According to mTASK, Hg3S2Se (space group R3m) (remark: doubtful: the gap is so narrow that the bands may be crossed or inverted) has a calculated smallest direct gap of 0.098 eV.

According to LDA, Cu4P3S4 (space group P-1) (-0.8% biaxial strain in the (001) plane) has a calculated smallest direct gap of 1.178 eV.

At the r2SCAN level, Zn2Ga2O5 (space group R3m) shows a calculated smallest direct gap of 1.729 eV.

At the r2SCAN+rVV10 level, Be3MgSeTe3 (space group R3m) shows a calculated smallest direct gap of 2.068 eV.

According to MS1, ordered Rb0.5K0.5LiSe (space group P4mm) (under biaxial strain of +3% in the (110) plane, other dimensions fixed) has a calculated smallest direct gap of 2.909 eV.

According to PBEsol, SrAsPN4 (space group Cc) has a calculated smallest direct gap of 3.098 eV.

At the PBEsol level, a (010)-oriented surface of ordered Mg0.5Cd0.25Zn0.25S (space group Cm) (film thickness 6.0 Å) shows a calculated smallest direct gap of 2.725 eV.

According to HSE06+D3, a sheet of W2S3Te (space group P2/m) (1 layer) has a calculated smallest direct gap of 2.168 eV and a hole mass (harmonic mean over directions) of 0.442 m_e.

At the DSH level, NaTiSe4 (space group P21/c) (+2% isotropic strain within the (010) plane) shows a calculated smallest direct gap of 2.126 eV.

At the HSE06 level, SnHg3ZnS5 (space group R3m) shows a calculated smallest direct gap of 0.858 eV and a hole mass (harmonic mean over directions) of 0.330 m_e.

At the DSH level, NaMg2AlS4 (space group I-42m) (+1.2% biaxial strain in the (100) plane) shows a calculated smallest direct gap of 5.536 eV.

According to GW (G0W0@r2SCAN), MgCO3 (space group P321) (+2% uniaxial strain along [0001], other dimensions held) has a calculated smallest direct gap of 8.617 eV.

At the HSE06+D3(BJ) level, S (space group P21/c) (at 2 GPa) shows a calculated smallest direct gap of 3.234 eV.

At the DD-RSH-CAM+SOC level, karrooite (MgTi2O5) (space group Cmcm) shows a calculated smallest direct gap of 6.033 eV. When it is measured, the band gap is 3.6 eV (298 K).

At the HSE06 level, Ba2LaNbO6 (space group R-3) (-1.6% isotropic strain within the (0001) plane) shows a calculated smallest direct gap of 4.750 eV.

At the PBEsol level, scheelite-type ScVO4 (space group I41/a) (-2% biaxial strain in the (110) plane) shows a calculated smallest direct gap of 2.117 eV. In experiments on unstrained ScVO4 (I41/amd), the optical gap is 3.49 eV (77 K, lowest band of the luminescence excitation spectrum).

At the HSE06 level, Na2Se5 (space group C2/m) ([001]–[010] shear strain: +0.75%) shows a calculated smallest direct gap of 1.610 eV, a median energy of the optical transitions of 3.555 eV, an energy relative to the unstrained cell of 0.015 meV/atom and a shear stress of 0.032 GPa.

At the GFN1-xTB (tight binding) level, a freestanding sheet of WMo2S6 (biaxial in-plane strain ε = +4.5%) shows a calculated smallest direct gap of 0.707 eV.

At the mBEEF level, Cu2GeSSe2 (space group Cmc21) shows a calculated smallest direct gap of 0.306 eV.

At the HSE06+D3 level, Li2H6PtO6 (space group P-3) (-1.5% isotropic strain within the (0001) plane) shows a calculated smallest direct gap of 4.639 eV, an energy relative to the unstrained cell of 1.771 meV/atom and a mean in-plane stress, positive in tension of -2.068 GPa.

At the HSE06 level, KZnCoH6 (space group P312) (at 10 GPa) shows a calculated smallest direct gap of 3.366 eV.

According to r2SCAN, full-Heusler NbFe2Al (+2% isotropic strain within the (110) plane) has a calculated smallest direct gap of 0.325 eV.

According to sX-LDA, CsRbAuCl (space group R3m) has a calculated smallest direct gap of 3.017 eV.

According to LAK, LaBiAl2O6 (space group Imm2) (-1.5% uniaxial strain along [100]) has a calculated smallest direct gap of 4.437 eV.

At the LDA level, InAl4Sb5 (space group I-4) shows a calculated smallest direct gap of 1.299 eV.

According to RS-DDH, C34H16 (space group P21/c) has a calculated smallest direct gap of 2.753 eV.

According to PBEsol, Cu2CdTiS4 (space group I-42m) (-1.5% axial strain along [100] at fixed cross-section) has a calculated smallest direct gap of 0.793 eV.

At the DD-RSH-CAM level, MgSnAsP (space group I212121) shows a calculated smallest direct gap of 1.668 eV.

According to r2SCAN0, GaRhF6 (space group R-3) has a calculated smallest direct gap of 5.468 eV.

At the r2SCAN0 level, ordered Au2SnSe1.5S0.5Te (space group P1) (in the unit cell of Ag4Sn2Se3STe2) shows a calculated smallest direct gap of 2.436 eV.

At the AM05 level, CuAl2S3I (space group Cm) (+1.5% uniaxial strain along [100]) shows a calculated smallest direct gap of 1.675 eV.

At the HSEsol level, β-SnS (space group Cmcm) (+1.6% uniaxial strain along [010]) (remark: doubtful: the k-points may have missed a band edge, or a crossing of bands) shows a calculated smallest direct gap of 1.136 eV. In experiments on unstrained SnS (alpha-SnS, orthorhombic Pnma), the smallest direct gap is 1.3 eV (single crystal, 300 K, spectroscopic ellipsometry).